Calculated properties

compound & space group & system & experiment & method & remark & result \\
\hline
MnP2O6 & C2/c & at 300 K & - & r2SCAN+U & - & cubic forces at classical thermal displacements percent of harmonic 13 \\
ZrNi3Si2 & P6/mmm & - & - & PET-OMat-S (machine-learned potential) & - & elastic constant C44 86.29 GPa; Poisson's ratio (Hill average) 0.308; longitudinal speed of sound in a polycrystal 6.511 km/s; transverse speed of sound in a polycrystal 3.430 km/s; elastic Debye temperature 484.1 K \\
cubic Sr$_3$BaSb$_3$ & P2$_1$3 & - & - & r2SCAN+rVV10 & - & nearest neighbours (Sr–Sb) 3.34 Å; nearest neighbours (Ba–Sb) 3.42 Å \\
orthorhombic In$_5$AuBa$_2$ & Cmcm & - & - & r²SCAN & - & reflectance (450 nm) 60 %; reflectance (550 nm) 57 %; reflectance (633 nm) 58 %; reflectance (650 nm) 59 % \\
fergusonite NbLaO$_4$ & C2/c & - & bulk modulus = 111 GPa (high-pressure study to 3.3 GPa) & PBEsol, Reuss's bound at 300 K & - & Reuss bulk modulus at 300 K by PBEsol 109.0 GPa \\
3R-WSe$_2$ & R3m & - & - & r2SCAN + spin-orbit coupling & The undoped crystal's own electrons and holes change the coefficient by 10 μV/K or more up to 10¹⁸ per cm³ at 900 K, and the second set's often at heavier doping and lower temperature too. Those values hang on the gap, and on giving electrons and holes the same relaxation time. r2SCAN usually makes a gap too narrow. HSE06 gives these bands a gap of 1.36 eV & undoped Seebeck coefficient (600 K) -188 μV/K; undoped Seebeck coefficient (900 K) -117 μV/K \\
monoclinic Ti$_2$MgO$_4$ & P2$_1$ & - & - & r2SCAN+U & - & distance to the next valence band of its spin 0.00 eV \\
3R-NbS2 & R3m & - & density = 4.4 g/cm³ (rhombohedral, 298 K) & vdW-DF3-opt2 & - & density 4.55 g/cm³; energy above competing phases 10 meV/atom; states at Fermi level 0.94 per eV per atom \\
monoclinic Sn$_3$AgCa$_3$ & C2/m & - & - & r²SCAN & - & phonon-limited resistivity at 300 K along the best direction in r2SCAN 20.61 μΩ cm \\
rhombohedral AmMn$_3$Ra$_4$O$_{12}$ & R$\bar{3}$m & - & - & r2SCAN+U & - & formation energy -2.65 eV per atom \\
tetragonal TlZnCsF$_4$ & I4mm & - & - & HSE06 & - & theoretical band gap 5.45 eV \\
rhombohedral HfCaO$_3$ & R$\bar{3}$ & electron carriers & - & HSE06 + spin-orbit coupling & - & highest power factor over relaxation time (300 K) 18 ×10¹⁰ W/(m K² s); highest power factor over relaxation time (600 K) 39 ×10¹⁰ W/(m K² s); highest power factor over relaxation time (900 K) 56 ×10¹⁰ W/(m K² s) \\
MgAl$_2$O$_4$(100) [Fd$\bar{3}$m] on top of Ga$_2$AsP(001) [P$\bar{4}$m2] [zincblende (100)], fit 4 & - & - & - & r2SCAN+rVV10 with HSE06 band edges & - & valence offset (film less substrate) -3.75 eV; conduction offset (film less substrate) 1.76 eV \\
rhombohedral Ca$_3$SeO$_6$ & R$\bar{3}$ & calculated at 600 K & - & r²SCAN & - & cubic forces at classical thermal displacements percent of harmonic 17; four phonon percent of heat carrying phonons scattering 6; tunnelling percent of conductivity 14 \\
monoclinic C$_{14}$H$_{18}$BrNOS & P2$_1$ & - & - & r2SCAN+rVV10 & - & energy above hull 180 meV/atom; cohesive energy 4.62 eV/atom; density 1.53 g/cm³ \\
4H-SiC & - & +3.6% shear deformation between [1$\bar{1}$00] and [0001] & unstrained SiC (4H, P63mc): electron mass = 0.36 m_e (conductivity) & PBEsol & - & mean electron effective mass 0.35 electron masses \\
chalcopyrite AlGaAs$_2$ & I$\bar{4}$2d & point defect $\mathrm{Al_{i}}$ & - & r2SCAN with HSE06 band edges & further charges may be stable & transition level above valence band (+1/0) 2.05 eV; transition level below conduction band (+1/0) 0.02 eV \\
orthorhombic Al$_2$GaAuLa & Imm2 & - & - & r²SCAN & - & electrons per atom (filled shells, Ga 4s) 1.1; band centre from the Fermi level (filled shells, Ga 4s) -6.67 eV; electrons per atom (filled shells, Ga 4p) 2.3; band centre from the Fermi level (filled shells, Ga 4p) -3.20 eV; electrons per atom (filled shells, Al 3p) 2.1; band centre from the Fermi level (filled shells, Al 3p) -3.12 eV \\
monoclinic BiAs$_2$ & C2/m & - & - & r2SCAN+rVV10 & - & volume 27.5 Å³ per atom \\
orthorhombic Pd$_4$SrAs$_2$ & Cmmm & - & - & r²SCAN & - & states at the Fermi level 0.40 per eV per atom \\
CoGe$_2$(111) [Cmce]/PtIn$_2$(111) [Fm$\bar{3}$m] & - & - & - & r2SCAN+rVV10 & - & work of separation 1.63 J/m²; shortest distance across 2.41 Å; contact potential 0.72 eV \\
triclinic YBO$_3$ & P$\bar{1}$ & calculated at 600 K & - & r²SCAN & - & cubic forces at classical thermal displacements percent of harmonic 18; four phonon percent of heat carrying phonons scattering 16; tunnelling percent of conductivity 32 \\
monoclinic Sn$_6$Mg$_5$Y & C2/m & - & - & r²SCAN & - & mean Bader charge (Y) 1.49 e; mean Bader charge (Mg) 1.47 e; mean Bader charge (Sn) -1.48 e \\
orthorhombic VRu$_2$O$_6$ & Pnnm & - & - & r2SCAN+U & - & largest atomic moment 0.91 μB; magnetisation 0.00 T; lead of parallel spins over the best other order -47 meV per magnetic atom \\
C13H14BrNO & P-1 & - & - & HSE06 & - & theoretical band gap 3.55 eV \\
tetragonal Zn$_2$Rh$_3$W & P4/mmm & - & - & r²SCAN & - & reflectance (450 nm) 54 %; reflectance (550 nm) 61 %; reflectance (633 nm) 60 %; reflectance (650 nm) 60 % \\
cubic Al$_2$Ni$_6$Ho$_3$ & Im$\bar{3}$m & - & volume = 15.96 Å³/atom (diffraction) & r²SCAN & - & volume 15.6 Å³ per atom \\
BaGa(BO3)F2 & P63/m & neutral Ga vacancy & - & r²SCAN & - & change of the net moment by a vacancy 3 μB \\
ScNiPt4Ga2 & P4/mmm & - & - & r²SCAN & - & magnetisation 0.037 T; spin polarisation at Fermi level 11 % \\
orthorhombic MgPb$_2$O$_5$ & Cmcm & - & - & r²SCAN & - & formation energy -1.43 eV per atom \\
NiFeCr4S8 & F-43m & - & - & r²SCAN & - & mean Bader charge (Ni) 0.69 e; mean Bader charge (Fe) 1.20 e; mean Bader charge (Cr) 1.40 e; mean Bader charge (S) -0.93 e \\
tetragonal CrYSi & P4/nmm & - & - & optB88-vdW & not the ground state; doubtful & formation energy -0.39 eV per atom \\